Computed values

Q: What does DFT-PBEsol give for InGa3PSb3 (Amm2) (+3% biaxial strain in the (100) plane)?
A: The atomic volume is 28.9 Å³ per atom.

Q: What does DFT-HSE06 give for Mg$_{2}$AgAlSe$_{4}$ (I-42m)?
A: The atomic volume is 25.5 Å³ per atom.

Q: What does DFT-r2SCAN give for Ni$_{3}$Ga$_{2}$Ge (P-3m1)?
A: The atomic volume is 12.1 Å³ per atom.

Q: What does DFT-r2SCAN give for Y$_{2}$Ni$_{2}$Au (Cmmm)?
A: The atomic volume is 19.0 Å³ per atom.

Q: What does DFT (LDA) give for MnPd$_{5}$As (P4/mmm) (↑↑ spin arrangement)?
A: The atomic volume is 14.8 Å³ per atom.

Q: What does DFT-PBEsol give for Co2NiCuAl2In2 (Pm) (2 + 2 superlattice)?
A: The atomic volume is 13.5 Å³ per atom.

Task: estimate the DFT (LDA) result for InGaS2Se (Cmc21) (-0.75% uniaxial strain along [010]).
Answer: atomic volume 22.4 Å³ per atom

Task: estimate the mBEEF result for Cr$_{2}$AlB (P6$_{3}$/mmc).
Answer: atomic volume 11.1 Å³ per atom

Task: estimate the DFT-r2SCAN result for CaB$_{4}$O$_{7}$ (Pmn2$_{1}$).
Answer: atomic volume 8.1 Å³ per atom

Q: What does DFT-PBEsol give for ordered Mg$_{0.5}$Zn$_{0.25}$Hg$_{0.25}$Te (Amm2)?
A: The atomic volume is 32.2 Å³ per atom.

Task: estimate the DFT-PBEsol result for ordered NaCuBr$_{0.5}$Cl$_{0.5}$I (P3m1) (1/1 SL).
Answer: atomic volume 29.1 Å³ per atom

Task: estimate the GFN1-xTB (tight binding) result for Ga$_{3}$AlP$_{3}$N (Amm2).
Answer: atomic volume 19.9 Å³ per atom

Task: estimate the r2SCAN+rVV10 result for Cs$_{6}$AuH$_{3}$F$_{2}$ (C2/m).
Answer: atomic volume 31.6 Å³ per atom

Task: estimate the DFT (LDA) result for AgCu$_{4}$NiBi$_{2}$ (Pm).
Answer: atomic volume 15.8 Å³ per atom

Q: What does PET-MAD-S 1.6 (machine-learned potential) give for Hg$_{4}$Zn$_{2}$S$_{3}$Te$_{3}$ (P3m1) (at 6 GPa)?
A: The atomic volume is 25.7 Å³ per atom.

Task: estimate the DFT-r2SCAN result for Ba2PdH4 (I4/mmm).
Answer: atomic volume 17.8 Å³ per atom

Q: What does DFT-r2SCAN give for BeZnSTe (R3m)?
A: The atomic volume is 21.4 Å³ per atom.

Q: What does DFT-r2SCAN give for a random solid solution of (Cr$_{0.75}$Nb$_{0.25}$)$_{2}$B$_{3}$ (Cmcm)?
A: The atomic volume is 8.6 Å³ per atom.

Task: estimate the DFT-r2SCAN result for LiAcCrH$_{6}$ (P-6m2).
Answer: atomic volume 10.1 Å³ per atom

Q: What does r2SCANh give for Li2CaTe2 (P-3m1)?
A: The atomic volume is 26.7 Å³ per atom.

Task: estimate the r2SCAN+rVV10 result for CsRb2Pa3S8 (Cm).
Answer: atomic volume 33.6 Å³ per atom

In experiments on unstrained CuSnF6 (P-1), the volume is 13.44 Å³/atom (diffraction).
Q: What does CHGNet 0.3.0 (machine-learned potential) give for CuSnF$_{6}$ (P-1) (uniaxially strained by -4.5% along [010])?
A: The atomic volume is 13.7 Å³ per atom.

Task: estimate the AM05 result for CaPd$_{3}$B (P4mm).
Answer: atomic volume 15.2 Å³ per atom

Q: What does DFT-r2SCAN give for Ba$_{2}$CuZn (Amm2)?
A: The atomic volume is 34.2 Å³ per atom.

Task: estimate the r2SCAN+rVV10 result for SrBi2O(BO3)2 (P63/m).
Answer: atomic volume 12.8 Å³ per atom

Q: What does DFT-r2SCAN give for Mg3SnMo6O16 (R-3m)?
A: The atomic volume is 12.3 Å³ per atom.

Task: estimate the DFT-r2SCAN result for K2MgGeSe4 (I-42m) (+1.2% biaxial strain in the (110) plane).
Answer: atomic volume 27.6 Å³ per atom

Q: What does DFT-r2SCAN give for Rh$_{3}$Pt (I4/mmm)?
A: The atomic volume is 14.1 Å³ per atom.

Q: What does DFT-HSE06 give for CsBaTeF (P4/nmm)?
A: The atomic volume is 34.5 Å³ per atom.

Task: estimate the GAM result for Hg$_{2}$MgSTe$_{2}$ (I-4m2) (+0.5% (110) biaxial strain).
Answer: atomic volume 34.4 Å³ per atom

Q: What does r2SCAN+rVV10 give for BaYAgS$_{3}$ (P2$_{1}$/m)?
A: The atomic volume is 24.9 Å³ per atom.

Task: estimate the DFT-r2SCAN result for ZrRhAg$_{2}$ (I4/mmm).
Answer: atomic volume 17.0 Å³ per atom